DFT results

wurtzite CdSe (at 1 gigapascals) was studied in DFT-LDA, where its atomic volume equals 26.6 A^3/atom. In experiments on CdSe (P63mc) at ambient pressure, the volume is 28.05 Å³/atom (diffraction). KLa₂Cl₅ (space group No. 140) was studied in HSE06+D3, where its atomic volume equals 25.5 A^3/atom. CsRbSr2F6 (space group R3) was studied in GGA-PBE, where its atomic volume equals 23.7 A^3/atom. FeScSbO6 (space group P-31c) was studied in GGA-PBE, where its atomic volume equals 11.2 A^3/atom. cubic antiperovskite Ni₃ZnN was studied in r²SCAN, where its atomic volume equals 10.3 A^3/atom. Within r²SCAN, GdTa₃Ge (space group No. 59) is found to have an atomic volume of 20.1 A^3/atom. orthorhombic SnSe (space group No. 62) was studied in r2SCAN+rVV10, where its atomic volume equals 27.2 A^3/atom. As measured, SnSe (Fm-3m) has a volume of 27.27 Å³/atom (diffraction). Within optB86b-vdW, Ta₂RhAl₅ (space group No. 123) is found to have an atomic volume of 15.7 A^3/atom. Within GGA-PBE, zinc-blende BP (space group No. 216) ((110)-plane biaxial strain: -0.75%) is found to have an atomic volume of 11.6 A^3/atom. Experimentally, unstrained BP (F-43m) has a volume of 11.68 Å³/atom (diffraction). Within r²SCAN, LiMg₃Mn₂H₁₂ (space group No. 166) is found to have an atomic volume of 7.7 A^3/atom. Within r2SCAN+U, K₂AgFeF₆ (space group No. 225) is found to have an atomic volume of 15.8 A^3/atom. Th₂O₂Te (space group No. 139) was studied in r2SCAN+rVV10, where its atomic volume equals 20.6 A^3/atom. InBN₂ (space group No. 115) was studied in GGA-PBEsol, where its atomic volume equals 9.9 A^3/atom. Within GGA-PBE, ZrBH (space group R-3m) is found to have an atomic volume of 9.7 A^3/atom. Within r²SCAN, Ni₂Ir₂Pt (space group No. 139) is found to have an atomic volume of 13.1 A^3/atom. CaPtGe (space group No. 187) was studied in GGA-PBEsol, where its atomic volume equals 20.3 A^3/atom. Measurements on CaPtGe (Pnma) find a volume of 19.59 Å³/atom (diffraction). Within PET-MAD-S 1.6 (machine-learned potential), orthorhombic PtSi is found to have an atomic volume of 15.2 A^3/atom. When PtSi (Pnma) is measured, the volume is 14.95 Å³/atom (diffraction). Within r²SCAN, ordered Zr₀.₅Ti₀.₅O₂ (space group No. 13) is found to have an atomic volume of 10.6 A^3/atom. In2S3 (space group R-3c) was studied in DFT-LDA, where its atomic volume equals 21.3 A^3/atom. Experiment gives it a volume of 21.83 Å³/atom (diffraction). cristobalite-type BPO₄ (at 8 gigapascals) was studied in rVV10, where its atomic volume equals 9.5 A^3/atom. Experiment gives BPO4 (I-4) at ambient pressure a volume of 10.38 Å³/atom (diffraction). Ti₃Fe₂Os₂Si (space group No. 166) was studied in r²SCAN, where its atomic volume equals 13.1 A^3/atom. Within r2SCAN+rVV10, Tl₂HgSnSe₄ (space group No. 121) is found to have an atomic volume of 27.9 A^3/atom. Within DFT-LDA, HfSiC2 (space group P3m1) (+3% uniaxial strain along [1-100]) is found to have an atomic volume of 12.9 A^3/atom. Within PET-MAD-S 1.6 (machine-learned potential), B3 BeTe is found to have an atomic volume of 22.7 A^3/atom. Within GGA-PBE, antifluorite Rb2Se (space group Fm-3m) is found to have an atomic volume of 44.6 A^3/atom. In the lab, it shows a volume of 42.97 Å³/atom (diffraction). cubic BAs (space group No. 216) was studied in PBE+D4, where its atomic volume equals 13.6 A^3/atom. Measurements on it find a volume of 13.63 Å³/atom (diffraction). Within GGA-PBEsol, ordered Hf₀.₂₅Zr₀.₅Ti₀.₂₅O₂ (space group No. 21) is found to have an atomic volume of 13.4 A^3/atom. double perovskite Sr₂AlTaO₆ (space group No. 225) was studied in GGA-PBE, where its atomic volume equals 12.1 A^3/atom. Within GGA-PBE, GaBAs₂ (space group No. 115) ((001)-plane biaxial strain: -1%) is found to have an atomic volume of 18.2 A^3/atom. Within r²SCAN, TlReCl₆ (space group No. 216) is found to have an atomic volume of 29.1 A^3/atom. LaCu2Sn2 (space group P4/nmm) was studied in r²SCAN, where its atomic volume equals 21.5 A^3/atom. Measurements on it find a volume of 20.94 Å³/atom (diffraction). Within r²SCAN, GdH₃ (space group No. 225) is found to have an atomic volume of 8.9 A^3/atom. In experiments on GdH3 (P-3c1), the volume is 10.13 Å³/atom (diffraction).